First-principles data

hexagonal Mo$_{2}$P$_{3}$ in P$\bar{6}$m2, #187 by r2SCAN -> volume per atom 15.6 A^3/atom
tetragonal Ti$_{2}$CuAl in P4/mmm, #123 by r2SCAN -> volume per atom 15.0 A^3/atom
monoclinic BaSnOI$_{2}$ in C2/m, #12 by r2SCAN+rVV10 -> volume per atom 32.7 A^3/atom
PtRh2O4 in I41/amd by r2SCAN -> volume per atom 11.2 A^3/atom
AgWO3 in Pm-3m by r2SCAN -> volume per atom 11.8 A^3/atom
rhombohedral RuAg in R$\bar{3}$m, #166 by MACE-MPA-0 (machine-learned potential) -> volume per atom 15.6 A^3/atom
D022 VPt$_{3}$ by r2SCAN (remark: doubtful) -> volume per atom 14.7 A^3/atom; vs expt.: volume 14.58 Å³/atom (diffraction)
orthorhombic KCu$_{2}$NbS$_{4}$ in Ama2, #40 by r2SCAN+rVV10 -> volume per atom 22.8 A^3/atom
Ni3Pd in P63/mmc by PBEsol -> volume per atom 11.5 A^3/atom
triclinic ordered In$_{1.25}$Ga$_{0.75}$O$_{3}$ in P1, #1, +2% biaxial strain in the (001) plane by PBE -> volume per atom 11.8 A^3/atom
K2CuFeI6 in P21/c by r2SCAN+rVV10 -> volume per atom 33.7 A^3/atom
wurtzite-stannite Cu2CdGeS4 in Pmn21 by PBE -> volume per atom 20.4 A^3/atom; vs expt.: volume 19.85 Å³/atom (diffraction)
antifluorite Rb2Te in Fm-3m by PBE -> volume per atom 53.0 A^3/atom
B1 NbC by PBE -> volume per atom 11.4 A^3/atom; vs expt.: volume 11.16 Å³/atom (diffraction)
K2ZnGeO4 in I-4 by r2SCANh -> volume per atom 15.1 A^3/atom
tetragonal SrAl$_{4}$ in I4/mmm, #139 by PBE -> volume per atom 22.5 A^3/atom
β-H$_{2}$CdO$_{2}$, -1% biaxial strain in the (0001) plane by PBE+D3(BJ) -> volume per atom 9.8 A^3/atom; vs expt.: unstrained H2CdO2 (Cm): volume 9.85 Å³/atom (diffraction)
NaNbN2 in R-3m by PET-OMat-S+D3(BJ) (machine-learned potential) -> volume per atom 11.8 A^3/atom
D022 TiAl$_{3}$ in I4/mmm, #139, at 3 GPa by PET-OMat-S (machine-learned potential) -> volume per atom 15.4 A^3/atom
trigonal AlBP$_{2}$ in P3m1, #156, -1% biaxial strain in the (11-20) plane by PBEsol -> volume per atom 15.5 A^3/atom
Nowotny–Juza LiZnN, +1.5% biaxial strain in the (111) plane by PBEsol -> volume per atom 9.8 A^3/atom; vs expt.: unstrained LiZnN (F-43m): volume 9.67 Å³/atom (diffraction)
hexagonal SrNb$_{3}$O$_{6}$ in P6$_{3}$/mcm, #193 by r2SCAN -> volume per atom 14.1 A^3/atom
tetragonal Cu$_{2}$HgSiS$_{4}$ in I$\bar{4}$2m, #121 by HSEsol -> volume per atom 18.8 A^3/atom
hexagonal WPo$_{3}$O$_{9}$ in P6$_{3}$, #173 by r2SCAN+rVV10 -> volume per atom 13.1 A^3/atom